ZnPbBaO2Br2 [Cm, No. 8] by r²SCAN+rVV10 → formation enthalpy -1.97 eV atom⁻¹
AlNiCoTa [F-43m, No. 216] by DFT-PBEsol → formation enthalpy -0.44 eV atom⁻¹
Si39C41 [Pm] by DFT-HSE06 → formation enthalpy -0.23 eV atom⁻¹
Al3ZnSr [I4mm, No. 107] by DFT-r2SCAN → formation enthalpy -0.32 eV atom⁻¹
strontium orthoplumbate (Sr2PbO4) [I4/mmm, No. 139] by DFT-PBEsol → formation enthalpy -2.07 eV atom⁻¹ [measured: Sr2PbO4 (Pbam): formation enthalpy -1565 kJ/mol, or -2.317 eV/atom (powder, 298.15 K, isoperibol solution calorimetry in 6M HCl)]
Ga2ZnAuCu5 [Cmc21, No. 36] by DFT-r2SCAN → formation enthalpy -0.06 eV atom⁻¹
ordered FrCd0.5Zn1.5F6 [R-3m, No. 166] by DFT-r2SCAN → formation enthalpy -2.43 eV atom⁻¹
Ca3BrCl5 [Amm2, No. 38] by DFT-r2SCAN → formation enthalpy -2.62 eV atom⁻¹